[experimental] VSi2 (P6222, Z = 3, experimental value quoted from Chu et al. 1996): unit cell volume = 115.2 Å³, or 12.80 Å³ per atom
[experimental] YH5Se2O8 (P212121, 64 atoms per cell, 120 K, diffraction): unit cell volume = 732 Å³, or 11.44 Å³ per atom
[experimental] P4S3I2 (P-1, Z = 4, diffraction): unit cell volume = 1050 Å³, or 29.18 Å³ per atom
[experimental] NbN (δ (NbN II), hexagonal, P63/mmc, 4 atoms per cell, X-ray powder diffraction): unit cell volume = 42.23 Å³, or 10.56 Å³ per atom